DFT results

CuFeI6K2 [P2_1/c, monoclinic]
functional: r²SCAN+rVV10
largest site-resolved magnetic moment: 3.75 μB
magnetization: 0.00 T
magnetic energy difference ΔE = E_other − E_FM (lowest-energy other order): -78.5 meV per magnetic atom

CaMn2Bi2 [P21/m]
functional: r2SCAN meta-GGA
largest site-resolved magnetic moment: 4.36 μB
magnetization: 0.00 T
magnetic energy difference ΔE = E_other − E_FM (lowest-energy other order): -127 meV per magnetic atom
experiment: CaMn2Bi2 (trigonal CaAl2Si2-type, P-3m1): ordered moment = 3.85 μB (for Mn, neutron diffraction)

MnRh2Sc [Fm-3m, cubic]
functional: DFT (PBE)
largest site-resolved magnetic moment: 3.69 μB
magnetization: 0.82 T
absolute DOS spin polarization at E_F: 62 %
magnetic energy difference ΔE = E_other − E_FM (lowest-energy other order): 5 meV per magnetic atom

Co5Sb3Sc3 [Imm2, orthorhombic]
functional: DFT (PBE)
largest site-resolved magnetic moment: 1.00 μB
magnetization: 0.20 T
absolute DOS spin polarization at E_F: 87 %
magnetic energy difference ΔE = E_other − E_FM (lowest-energy other order): 22 meV per magnetic atom

Cu2MnNiO6 [R3, rhombohedral]
functional: HSE06 hybrid DFT
largest site-resolved magnetic moment: 2.54 μB
magnetization: 0.12 T

BC2Ca3 [P4/mmm, tetragonal]
functional: r2SCAN meta-GGA
largest site-resolved magnetic moment: 0.06 μB
magnetization: 0.07 T
absolute DOS spin polarization at E_F: 35 %
magnetic energy difference ΔE = E_other − E_FM (lowest-energy other order): 51.3 meV per magnetic atom

AgCrSe4Ti [Ima2, orthorhombic]
functional: r2SCAN meta-GGA
largest site-resolved magnetic moment: 2.94 μB
magnetization: 0.00 T
magnetic energy difference ΔE = E_other − E_FM (lowest-energy other order): -4 meV per magnetic atom

α-quartz-type FePO4 [P3121]
functional: r²SCAN+U
largest site-resolved magnetic moment: 3.86 μB
magnetization: 0.00 T
magnetic energy difference ΔE = E_other − E_FM (lowest-energy other order): -16.1 meV per magnetic atom
experiment: FePO4 (Pnma): ordered moment = 4.15 μB (for Fe, at 2 K, by neutron diffraction, on a powder)

LiO6Ti2V2 [C2, monoclinic]
functional: r2SCAN meta-GGA
largest site-resolved magnetic moment: 1.76 μB
magnetization: 0.11 T
absolute DOS spin polarization at E_F: 46 %
magnetic energy difference ΔE = E_other − E_FM (lowest-energy other order): -238 meV per magnetic atom

Al5Ce4Ni15 [P2/m, monoclinic]
functional: r2SCAN meta-GGA
remark: the magnetic order is undecided
largest site-resolved magnetic moment: 0.48 μB
magnetization: 0.01 T
absolute DOS spin polarization at E_F: 4 %
magnetic energy difference ΔE = E_other − E_FM (lowest-energy other order): 0.0 meV per magnetic atom

CaO6Ru2Y [Imm2, orthorhombic]
functional: r2SCAN meta-GGA
largest site-resolved magnetic moment: 0.88 μB
magnetization: 0.30 T
absolute DOS spin polarization at E_F: 100 %
magnetic energy difference ΔE = E_other − E_FM (lowest-energy other order): 23 meV per magnetic atom

F6FeV [Imma, orthorhombic]
functional: r²SCAN+U
largest site-resolved magnetic moment: 4.08 μB
magnetization: 0.00 T
magnetic energy difference ΔE = E_other − E_FM (lowest-energy other order): -39 meV per magnetic atom

Na2CoO3 [Cmcm]
functional: r2SCAN meta-GGA
largest site-resolved magnetic moment: 1.88 μB
magnetization: 0.00 T
magnetic energy difference ΔE = E_other − E_FM (lowest-energy other order): -45 meV per magnetic atom

AsBiMn2 [P-6m2, hexagonal]
functional: r2SCAN meta-GGA
largest site-resolved magnetic moment: 4.01 μB
magnetization: 1.09 T
absolute DOS spin polarization at E_F: 21 %
magnetic energy difference ΔE = E_other − E_FM (lowest-energy other order): 9 meV per magnetic atom

Mn2N2Ra [I4/mmm, tetragonal]
functional: r2SCAN meta-GGA
largest site-resolved magnetic moment: 3.36 μB
magnetization: 0.00 T
magnetic energy difference ΔE = E_other − E_FM (lowest-energy other order): -794 meV per magnetic atom

Co4LaMn [Cmmm, orthorhombic]
functional: DFT (PBE)
largest site-resolved magnetic moment: 3.35 μB
magnetization: 1.14 T
absolute DOS spin polarization at E_F: 67 %
magnetic energy difference ΔE = E_other − E_FM (lowest-energy other order): 79 meV per magnetic atom

Ni11O25Sr4 [P-1, triclinic]
functional: r²SCAN+rVV10
largest site-resolved magnetic moment: 1.46 μB
magnetization: 0.00 T
magnetic energy difference ΔE = E_other − E_FM (lowest-energy other order): -8 meV per magnetic atom

As4Li3MnY2 [P-3m1, trigonal]
functional: DFT (PBE)
largest site-resolved magnetic moment: 3.57 μB
magnetization: 0.00 T
absolute DOS spin polarization at E_F: 0.0 %
magnetic energy difference ΔE = E_other − E_FM (lowest-energy other order): -6 meV per magnetic atom

CuFeCl4 [I-4]
functional: r²SCAN+U
remark: the magnetic order is undecided
largest site-resolved magnetic moment: 3.83 μB
magnetization: 0.38 T
magnetic energy difference ΔE = E_other − E_FM (lowest-energy other order): 0.0 meV per magnetic atom

CuF5Fe [C2, monoclinic]
functional: r²SCAN+U
remark: the magnetic order is undecided
largest site-resolved magnetic moment: 4.03 μB
magnetization: 0.56 T
magnetic energy difference ΔE = E_other − E_FM (lowest-energy other order): -10 meV per magnetic atom

O13V6 [Cm, monoclinic]
functional: r2SCAN meta-GGA
largest site-resolved magnetic moment: 0.96 μB
magnetic energy difference ΔE = E_other − E_FM (lowest-energy other order): 31 meV per magnetic atom

AsMn2Pd [P2_1/m, monoclinic]
functional: r2SCAN meta-GGA
largest site-resolved magnetic moment: 4.04 μB
magnetization: 0.00 T
absolute DOS spin polarization at E_F: 0.0 %
magnetic energy difference ΔE = E_other − E_FM (lowest-energy other order): -149 meV per magnetic atom

F6MoV [P312, trigonal]
functional: r²SCAN+U
largest site-resolved magnetic moment: 1.77 μB
magnetization: 0.58 T
magnetic energy difference ΔE = E_other − E_FM (lowest-energy other order): 1.2 meV per magnetic atom

Mn2O6RaRe [P1, triclinic]
functional: r2SCAN meta-GGA
largest site-resolved magnetic moment: 3.28 μB
magnetization: 0.00 T
magnetic energy difference ΔE = E_other − E_FM (lowest-energy other order): -90 meV per magnetic atom

F12Li2Ni3 [P-1, triclinic]
functional: r2SCAN meta-GGA
remark: the magnetic order is undecided
largest site-resolved magnetic moment: 1.65 μB
magnetization: 0.13 T
magnetic energy difference ΔE = E_other − E_FM (lowest-energy other order): 0.0 meV per magnetic atom

Ac2CoFeO6 [Fm-3m]
functional: r²SCAN+U
largest site-resolved magnetic moment: 3.91 μB
magnetization: 0.00 T
magnetic energy difference ΔE = E_other − E_FM (lowest-energy other order): -1 meV per magnetic atom

CrInO3 [R-3, rhombohedral]
functional: r²SCAN+U
remark: the magnetic order is undecided
largest site-resolved magnetic moment: 2.47 μB
magnetization: 0.62 T
magnetic energy difference ΔE = E_other − E_FM (lowest-energy other order): 0.0 meV per magnetic atom
experiment: CrInO3 (Pnma): ordered moment = 2.5 μB (for Cr, at 1.5 K, by neutron diffraction, on a polycrystal)

PbFe3Te3 [P21/m]
functional: r2SCAN meta-GGA
largest site-resolved magnetic moment: 3.00 μB
magnetization: 0.00 T
absolute DOS spin polarization at E_F: 0.0 %
magnetic energy difference ΔE = E_other − E_FM (lowest-energy other order): -14.1 meV per magnetic atom

Mn6Sn2B [P-3m1]
functional: r2SCAN meta-GGA
largest site-resolved magnetic moment: 3.14 μB
magnetization: 0.00 T
absolute DOS spin polarization at E_F: 0.0 %
magnetic energy difference ΔE = E_other − E_FM (lowest-energy other order): -26 meV per magnetic atom

BFMnNiO3 [Pna2_1, orthorhombic]
functional: r²SCAN+U
largest site-resolved magnetic moment: 4.20 μB
magnetization: 0.00 T
magnetic energy difference ΔE = E_other − E_FM (lowest-energy other order): -18 meV per magnetic atom

B2MnOs2 [P4/mbm, tetragonal]
functional: r2SCAN meta-GGA
largest site-resolved magnetic moment: 3.42 μB
magnetization: 0.00 T
absolute DOS spin polarization at E_F: 0.0 %
magnetic energy difference ΔE = E_other − E_FM (lowest-energy other order): -132 meV per magnetic atom

B6Eu [Pm-3m, cubic]
functional: DFT (PBE)
largest site-resolved magnetic moment: 6.66 μB
magnetization: 0.00 T
absolute DOS spin polarization at E_F: 0.0 %
magnetic energy difference ΔE = E_other − E_FM (lowest-energy other order): -1 meV per magnetic atom
experiment: saturation magnetisation = 1.1 T (low temperature)